Calculated properties

Crystal	Space group	System	Functional	Remark	Result	measured
Mn0.75V0.25O2	P4_2/mnm	random alloy	r²SCAN+U	-	formation energy from the elements -2.00 eV per atom	-
Zr5O2N	C2/c	-	r²SCAN	-	D_calc 6.94 g/cm^3; energy relative to competing phases 51 meV atom⁻¹; energy of cohesion 6.80 eV per atom; DOS at the Fermi level 0.43 per eV per atom	-
In2ZrC	P6_3/mmc	-	BEEF-vdW	-	lowest zone-center optical phonon frequency (negative if imaginary) 32.32 cm⁻¹	-
Fe3Al2Ge4	Cmcm	u: 6.6, double counting: fixed, bands: pbesol, kelvin: 600	PBEsol+DMFT at 600 K with U = 6.6 eV and a fixed double counting	-	DMFT magnetic-ion character of the band-edge states (lesser of the two edge values, 0 if there is no gap or a broad band defines it) 0.00 %	-
ordered MoSe0.5S1.5	P3m1	electrons	r²SCAN with spin–orbit coupling	The undoped crystal's own electrons and holes change the coefficient by 10 μV/K or more up to 10¹⁹ per cm³ at 900 K, and the second set's often at heavier doping and lower temperature too. Those values hang on the gap, and on giving electrons and holes the same relaxation time. r2SCAN usually makes a gap too narrow. HSE06 gives these bands a gap of 1.16 eV	peak relaxation-time-normalized power factor at 300 K with S at least 100 μV K⁻¹ in absolute value 9.1 ×10¹⁰ W/(m K² s)	-
Ga2AlPSb2	P3m1	-	SCAN	doubtful: it includes the strain energy of another functional's geometry	formation energy from the elements -0.26 eV per atom	-
P4/nmm LaCuOSe(102) deposited on P-3m1 CaMg2Sb2(0001)	-	-	r²SCAN+rVV10 with HSE06 band edges	-	valence-band offset (LaCuOSe minus CaMg2Sb2) -0.833 eV; conduction-band offset (LaCuOSe minus CaMg2Sb2) 0.616 eV	-
LaGeTe3	P2_1/c	-	r²SCAN+rVV10	-	distance to the convex hull 39 meV atom⁻¹; energy of cohesion 4.13 eV per atom; D_calc 6.05 g/cm^3; formation energy with SOC -0.967 eV per atom	-
PuGe2	C2/c	-	MACE-MPA-0 (machine-learned potential)	-	volume 21.8 Å^3/atom	PuGe2 (I41/amd): volume 19.36 Å³/atom (diffraction)
ScRh6Ga5	Cmmm	-	r²SCAN	-	interband imaginary permittivity ε″ at 3 eV 14; interband imaginary permittivity ε″ at 5 eV 8.6	-
BiNb3Te3	P6_3/m	-	r²SCAN+rVV10	-	average Bader charge of Bi -0.76 e; average Bader charge of Nb 0.94 e; average Bader charge of Te -0.69 e	-
WPdB	Cmcm	-	r²SCAN	-	EFG tensor eigenvalue Vzz for B 0.26 ×10²¹ V/m²; electric field gradient asymmetry η at the boron nucleus 0.50; B quadrupolar coupling constant CQ (absolute value) 0.253 MHz; frequency of the uppermost B NQR line 0.131 MHz	-
ErMn2Si2	I4/mmm	-	r²SCAN	-	volume 15.7 Å^3/atom	-
Tl3Cd2I7	Pbam	-	r²SCAN+rVV10	-	EFG tensor eigenvalue Vzz for Cd -5.29 ×10²¹ V/m²; electric field gradient asymmetry η at the cadmium nucleus 0.31	-
Ca2Al2Hf2O9	Pbcn	-	r²SCAN	-	distance to the convex hull 0.0 meV atom⁻¹; energy of cohesion 6.86 eV per atom; D_calc 5.64 g/cm^3; formation energy with SOC -3.549 eV per atom	-
LiVMoO6	P-1	(1 0 0) surface plane	r²SCAN	-	surface energy σ 0.38 J/m^2	-
La3Ga5SiO14	P3	-	r²SCAN shifted to the HSE06 gap	-	n(E ⊥ c) at 589 nm 1.89; nc(589 nm) 1.90	La3Ga5SiO14 (langasite, P321): refractive index 1.909 (single crystal, at 589 nm, in the basal plane, 298 K), refractive index 1.921 (single crystal, at 589 nm, along c, 298 K)
AuTe2S	P-1	-	r²SCAN+rVV10	-	absorptive part ε2 of the interband dielectric function averaged from 800 to 2500 nm 19	-
Ba2RuAu	R3m	-	PBEsol	-	volume 36.6 Å^3/atom	-
tetragonal double perovskite Ba2YTaO6	-	-	r²SCAN	-	αe 2.78; polaron binding energy for electrons 187 meV; polaron-renormalized electron effective mass 1.5 mₑ; average ħω_LO 65 meV	-
SnGeO3	C2/c	at 300 K	r²SCAN	-	phonon frequency at which cumulative κ_lat reaches 50% of the total 49 cm⁻¹; phonon frequency at which cumulative κ_lat reaches 90% of the total 262 cm⁻¹	-
purple plague (AuAl2)	-	-	vdW-DF	-	near-Fermi-level density of states (DOS, window half-width ≈ 0.2 eV) 0.316 states/eV per atom; ⟨vF⟩ 10.99 10⁵ m/s	-
tsumgallite (GaO(OH))	-	carriers: electrons	full matrix elements in PBEsol, on HSE06's bands	-	mobility of electrons from a full-matrix-element calculation 220 cm²/Vs	-
Bi2ScO4I	P4/mmm	-	r²SCAN shifted to the HSE06 gap	-	theoretical blueshift of the absorption onset from the bandgap 0.61 eV; E_onset (direct absorption, α = 10/μm) 3.63 eV; direct absorption coefficient at 589 nm 0.00 per μm; theoretical maximum power conversion efficiency of a 0.5 μm thick solar cell from direct absorption 3.9 %	-
Pd2Ag3Au6	C2/m	-	r²SCAN	-	C11 199 GPa; C12 113 GPa; C13 116 GPa; C22 182 GPa; C23 133 GPa; C33 186 GPa	-
amorphous Si2Se3	-	-	r²SCAN with HSE06's shift	a learned potential made the glass	n(1550 nm) 2.242	-
Nd5Ru2O12	C2/m	-	r²SCAN	-	volume 14.5 Å^3/atom	-
Cs2AcBiSe4	P2/m	-	r²SCAN+rVV10	-	distance to the convex hull 11 meV atom⁻¹; energy of cohesion 3.85 eV per atom; D_calc 5.89 g/cm^3; formation energy with SOC -1.463 eV per atom	-
Tm2ZnS4	Pnma	-	PBE	-	a 13.389 Å; unit cell dimension b 7.794 Å; unit-cell parameter c 6.289 Å	a = 13.308, b = 7.769, c = 6.285 Å (diffraction, on the paper's own axes)
Ti2Pt4Zn3	C2/m	-	r²SCAN	-	EFG tensor eigenvalue Vzz for Ti 3.38 ×10²¹ V/m²; electric field gradient asymmetry η at the titanium nucleus 0.04; Ti quadrupolar coupling constant CQ (absolute value) 20.2 MHz; frequency of the uppermost Ti NQR line 4.33 MHz	-
CoH	Fm-3m	-	r²SCAN	-	D_calc 7.42 g/cm^3; energy of cohesion 3.45 eV per atom	-
ZrCd3	Pm-3m	-	r²SCAN	-	nearest-neighbour bond length d(Zr–Cd) 3.10 Å	-